r2SCAN0 run on PbHfO3 (Pbam) finished: isotropic shear modulus = 83.0 GPa, isotropic Young's modulus = 208 GPa, isotropic Poisson's ratio = 0.250, elastic constant C11 = 205 GPa, elastic constant C12 = 86.9 GPa, elastic constant C13 = 65.4 GPa
vdW-DF2 run on iodargyrite (AgI) finished: isotropic shear modulus = 3.91 GPa, isotropic Young's modulus = 11.1 GPa, isotropic Poisson's ratio = 0.415, elastic constant C11 = 26.7 GPa, elastic constant C12 = 19.6 GPa, elastic constant C13 = 17.7 GPa [experiment: shear modulus = 4.39 GPa (wurtzite, 298 K, Hill average of measured single-crystal constants, ultrasonic pulse), Young's modulus = 12 GPa (β), Poisson's ratio = 0.4 (β), C11 = 29.3 GPa (295 K), C12 = 21.3 GPa (wurtzite, 298 K), C13 = 19.6 GPa (wurtzite, 298 K)]
vdW-DF-cx run on c-In₂O₃ finished: isotropic shear modulus = 58.1 GPa, isotropic Young's modulus = 155 GPa, isotropic Poisson's ratio = 0.335, elastic constant C11 = 234 GPa, elastic constant C12 = 118 GPa, elastic constant C13 = 118 GPa [experiment: In2O3 (phase not stated): Young's modulus = 160.03 GPa (film, 298 K, crystallised by plasma bombardment at -800 V bias, on glass, 30 nm indentation depth, nanoindentation)]
optB88-vdW run on wurtzite CdS finished: isotropic shear modulus = 15.4 GPa, isotropic Young's modulus = 42.2 GPa, isotropic Poisson's ratio = 0.375, elastic constant C11 = 77.7 GPa, elastic constant C12 = 48.5 GPa, elastic constant C13 = 41.3 GPa [experiment: shear modulus = 15 GPa (hexagonal, 293 K, polycrystal average from single-crystal data), Young's modulus = 42 GPa (hexagonal, polycrystal, 293 K), Poisson's ratio = 0.38 (hexagonal, 293 K, polycrystal average from single-crystal data), C11 = 90.7 GPa, C12 = 54 GPa (greenockite, single crystal, 298 K), C13 = 48 GPa (greenockite, single crystal)]